Calculated properties

* Cs3TlMo2O8 [P-3m1], gap: HSE06, wavelength: 589, thickness: 500: r2SCAN with independent particles and HSE06's gap, at long wavelengths independent-particle refractive index in the long-wavelength limit 1.82, static birefringence Δn (IPA) 0.025
* BiUTaO6 [Pc, #7]: r2SCAN ρ_calc 9.87 g/cm3, energy above the convex hull of competing phases 65 meV atom⁻¹, cohesive energy 6.43 eV/atom
* Zr2Cu [P-62m, #189]: r2SCAN E_form -0.01 eV/atom [measured: Zr2Cu (I4/mmm): formation enthalpy = -32.85 kJ/mol (high-temperature calorimetry)]
* zinc-blende AlP, (001) biaxial strain, ε = +2%: PBE0 theoretical band gap 2.83 eV [measured: unstrained AlP (zincblende, F-43m): band gap = 2.52 eV (300 K, indirect)]
* B2 ScAg [Pm-3m, #221]: PBEsol average volume per atom 19.4 A^3/atom [measured: volume = 19.86 Å³/atom (diffraction)]
* 6H-Ba3SrTa2O9: r2SCAN+rVV10 ρ_calc 6.83 g/cm3, energy above the convex hull of competing phases 8 meV atom⁻¹, cohesive energy 6.72 eV/atom
* K5Co2F12 [P1, #1]: r2SCAN+U ρ_calc 3.00 g/cm3, energy above the convex hull of competing phases 31 meV atom⁻¹
* Ta5NbS4 [Aem2, #39]: r2SCAN+rVV10 E_form -0.89 eV/atom
* SrPtCd [Pnma]: r2SCAN flat-surface solar absorptance 44 %, −ε′/ε″ (633 nm) 0.18, reflectance at 633 nm 52 %, light transmittance τv of a layer of thickness 10 nm under daylight illumination 34 %
* TiFe [Pm-3m, #221]: r2SCAN theoretical band gap 0.00 eV [measured: band gap = 0 eV (CsCl type, a metal, no gap)]
* Pt2ZnP [P21, #4], spin-restricted: r2SCAN B0 158 GPa
* NaTcO3 [Pm-3m], wavelength: 633, thickness: 20: PBEsol, from the optical spectrum Drude plasma energy ħω_p 5.74 eV
* CuI with 20% CuBr, doped with 10^15 cm⁻³ Zn, grown at 200 °C with anion share 0.92: HSE (33% exact exchange) defect energies in mass action (remark: an upper limit) log₁₀ of the concentration of compensating charges in cm⁻³ 12
* CoMn3O4 [Cmmm, #65]: r2SCAN+U ρ_calc 5.62 g/cm3, energy above the convex hull of competing phases 26 meV atom⁻¹
* KSr2Tl [Fm-3m]: HSE06 theoretical band gap 0.21 eV
* SrLa2Au3Si3 [P-6m2, #187], (10-13) surface: PBE E_surf 0.87 J m-2
* Os2ZrSi [Fm-3m, #225]: r2SCAN+rVV10 E_form -0.45 eV/atom
* EuGe2-type SrGe2: r2SCAN+D3(BJ) average volume per atom 25.0 A^3/atom [measured: volume = 25.11 Å³/atom (diffraction)]
* double perovskite Cs2AgInBr6: r2SCAN ρ_calc 4.745 g/cm3, mean distance to the closest neighbouring atom 2.957 Å, cell parameter a 11.06 Å, average of the 6 shortest interatomic distances from the In site 2.702 Å [measured: a = 11 Å (cubic double perovskite, powder, XRD)]
* HfPb9 [P4/mmm, #123]: r2SCAN+rVV10 plasma frequency maximized over polarization directions 6.69 eV, difference between the maximum and minimum plasma frequencies 2.63 eV
* Li2ZnS2 [P3m1, #156]: r2SCAN E_form -1.26 eV/atom
* Zr2CB [P-3m1, #164]: PET-OMat-S (machine-learned potential) isotropic shear modulus μ (Hill approximation) 113.4 GPa, VRH Young's modulus 282.7 GPa, second-order elastic constant C11 308.7 GPa, second-order elastic constant C12 113.8 GPa, second-order elastic constant C13 131.3 GPa, second-order elastic constant C33 303.3 GPa
* Sr4SeS3 [Pm-3m, #221]: PBEsol B0 51 GPa
* Li3Rh2Si2 [I-43m, #217]: r2SCAN net spin moment 0.00 μB per atom
* TlIn3I2Br2 [P21/m]: r2SCAN+rVV10 net spin moment 0.00 μB per atom
* InGaN2 [P3m1]: LDA (VWN) effective mass of electrons 0.06 m₀
* La2TeF4 [R-3m]: r2SCAN+U shear modulus G 42.3 GPa, Young's modulus 110 GPa
* GaScN2 [P3m1], on the lattice of GaAlN2: HSEsol theoretical band gap 4.49 eV
* Ni3CoO4 [R-3m, #166]: r2SCAN+U E_form -1.23 eV/atom
* Hg5Sn2F12 [P-1]: r2SCAN+rVV10 ρ_calc 7.72 g/cm3, energy above the convex hull of competing phases 10 meV atom⁻¹, cohesive energy 3.16 eV/atom
* BaGaH5 [F-43m, #216]: r2SCAN ρ_calc 4.11 g/cm3, cohesive energy 2.69 eV/atom
* infinite-layer CaCuO2, at 20 GPa: r2SCAN basal-plane ρλ 11.29 10⁻¹⁶ Ω m², ρλ product along [001] 490.0 10⁻¹⁶ Ω m²